compound & space group & system & experimental value & method & remark & result \\
\hline
AlCo2O4 & Imma & - & - & r2SCAN+U & - & Co-projected mean phonon frequency 289 cm⁻¹; Al-projected mean phonon frequency 427 cm⁻¹; O-projected mean phonon frequency 524 cm⁻¹ \\
Sr2CaTeO6 & P21/c & at 300 K & - & DFT (r2SCAN) & - & a-axis phonon thermal conductivity κph 2.6 W/mK; lattice thermal conductivity along the b axis 2.5 W/mK; c-axis lattice thermal conductivity 2.8 W/mK \\
rhombohedral RbTmS2(10-14)/cubic barium stannate (110) & - & - & - & r2SCAN+rVV10 & - & work of separation per unit area 0.853 J/m^2; smallest cross-interface atomic separation 2.19 Å; interface dipole potential step ΔV -0.101 eV \\
Hf2O12P2Se & Cc & - & - & DFT (r2SCAN) & - & mean net atomic charge of Hf from Bader analysis 2.85 e; mean net atomic charge of P from Bader analysis 3.92 e; mean net atomic charge of Se from Bader analysis 3.15 e; mean net atomic charge of O from Bader analysis -1.39 e \\
Co2F7Fr3 & I4/mmm & - & - & r2SCAN+U & - & energy above the hull (EAH) 33 meV per atom; calculated density 6.99 g/cm^3; formation energy per atom including spin-orbit coupling -2.625 eV atom⁻¹ \\
C3Ti2Zr2 & R-3m & - & - & PBEsol+DMFT & - & largest screened d-shell local moment in the paramagnetic phase 0.144 μ_B; largest instantaneous d-electron local moment 1.533 μ_B; mass enhancement factor 1.135 \\
Fe3Ge & I4/mmm & - & - & DFT (r2SCAN) & - & optical reflectivity R at 450 nm 49 %; optical reflectivity R at 550 nm 49 %; optical reflectivity R at 633 nm 55 %; optical reflectivity R at 650 nm 56 % \\
alpha-nickel molybdate & - & nickel-site antimony (SbNi) (site 2 of 2), 1 out of 4 & - & DFT (PBEsol) & - & substitution energy E_sub 0.76 eV \\
B3 beryllium sulfide & - & under biaxial strain of -1% in the (001) plane & - & LDA (VWN) & - & theoretical minimum direct band gap 5.433 eV \\
Ga3InSSe3 & Pm & atomically thin sheet, 2 monolayers & - & r2SCAN+D3(BJ) & - & cleavage energy 0.28 J/m^2 \\
Na3S8TeY3 & R-3m & - & - & DFT (r2SCAN) & - & energy above the hull (EAH) 17 meV per atom; cohesive energy (E_coh) 4.47 eV atom⁻¹; calculated density 3.31 g/cm^3; formation energy per atom including spin-orbit coupling -1.696 eV atom⁻¹ \\
amorphous Al76Hf24 oxide & - & - & - & r2SCAN+rVV10 & a learned potential made the glass & harmonic phonon specific heat at 100 K 0.158 kJ/(kg K); harmonic phonon specific heat at 150 K 0.264 kJ/(kg K); harmonic phonon specific heat at 200 K 0.358 kJ/(kg K); harmonic phonon specific heat at 250 K 0.434 kJ/(kg K); harmonic phonon specific heat at 300 K 0.493 kJ/(kg K); harmonic phonon specific heat at 400 K 0.573 kJ/(kg K) \\
FeHf2Pt & P4/mmm & - & - & DFT (r2SCAN) & - & CIE 1976 lightness 75; a* coordinate in CIELAB color space 0.00; color parameter b* 1; CIELAB chroma C* 1 \\
CsCuS & Cmcm & - & - & r2SCAN+rVV10 & - & calculated density 3.88 g/cm^3; energy relative to competing phases -30 meV per atom; cohesive energy (E_coh) 3.55 eV atom⁻¹ \\
beta-MgMoO4 & C2/m & - & - & DFT (r2SCAN) & - & elastic stiffness constant C46 -11.4 GPa \\
HfTi3Si2Ge2 & Pm & +1.5% uniaxial strain along [001] & - & DFT (r2SCAN) & - & longest Si–neighbour distance in the first coordination sphere 2.803 Å; ⟨ε⊥⟩ -0.411 % \\
hexagonal zinc(0001)/zircon-type yttrium orthovanadate (100) & - & - & - & r2SCAN+rVV10 & - & smallest cross-interface atomic separation 2.09 Å; interface dipole potential step ΔV -0.16 eV \\
AlLa2Y & P4/mmm & cell parameters taken from MgLa2Y & - & PET-OMAD-S (machine-learned potential) & doubtful: it relaxed to a cell whose proportions differ from the given one's by over 8% & lowest optical phonon frequency at Γ (imaginary shown as negative) -69.76 cm⁻¹ \\
C2SiSnZr4 & P-6m2 & - & - & DFT (r2SCAN) & - & shortest Zr–C bond length 2.30 Å; shortest Zr–Si bond length 2.84 Å; shortest Zr–Sn bond length 3.10 Å \\
HfISe & P42/mmc & (100) surface plane & - & r2SCAN+rVV10 & - & WF 5.34 eV \\
cubic lanthanum monosulfide (100)/rhombohedral copper gallium oxide (01-12) & - & - & - & r2SCAN+rVV10 with HSE06 band edges & this method failed a lab check: a barrier's change between two metals on one substrate & electron injection barrier 0.81 eV; hole injection barrier 1.63 eV \\
CrEuHO5 & P21/c & - & - & DFT (r2SCAN) & - & volume per atom 12.5 Å^3/atom \\
perovskite gadolinium nickelate & Pnma & - & - & r2SCAN+U & - & shortest Ni–O bond length 1.94 Å; shortest Gd–O bond length 2.29 Å \\
AuCuPtTi & I-4m2 & - & - & DFT (r2SCAN) & - & unscreened Drude plasma frequency ħω_p 2.17 eV; minimum unscreened plasma energy over polarizations 1.48 eV; ħω of the lowest plasmon 21.97 eV; solar absorptance of an opaque sample 45 %; visible light transmittance of a 10 nm film 16 %; energy width ΔE of the hyperbolic window 0.00 eV \\
GeInTe2 & R-3m & - & - & DFT (r2SCAN) & - & electronic DOS in a window of about ±0.2 eV centered on the Fermi energy 0.387 states/eV per atom; average Fermi velocity 7.678 10⁵ m/s \\
BaMgAu2 & R-3m & - & - & HSE12s & - & volume per atom 27.5 Å^3/atom \\
Cu4InLa & Cmmm & - & - & DFT (r2SCAN) & - & volume per atom 17.4 Å^3/atom \\
Al5As6In2Sb & R3m & under biaxial strain of -0.75% in the (0001) plane & - & MACE-MPA-0+D3(BJ) (machine-learned potential) & - & lowest optical phonon frequency at Γ (imaginary shown as negative) 26.53 cm⁻¹ \\
As2ScTi & R-3m & - & - & DFT (r2SCAN) & - & magnetic transition temperature from mean-field theory (MFT) 110 K; Curie–Weiss temperature 110 K \\
CH3I & Pnma & - & - & r2SCAN+rVV10 & - & electron band mass 0.92 m_0 \\
lanthanum tantalate & C2/c & - & LaTaO4 (P21/c): highest zone-centre phonon = 832 cm⁻¹ (polycrystal, 97.5% dense, infrared reflectivity fit) & DFT (r2SCAN) & without LO-TO splitting & top zone-centre optical mode 797 cm⁻¹ \\
B2 MnV & - & (110) surface plane, outermost layer MnV, subsurface MnV & - & DFT (r2SCAN) & - & outward displacement of the outermost V atoms relative to the slab centre 0.12 Å; outward displacement of the outermost Mn atoms relative to the slab centre -0.07 Å \\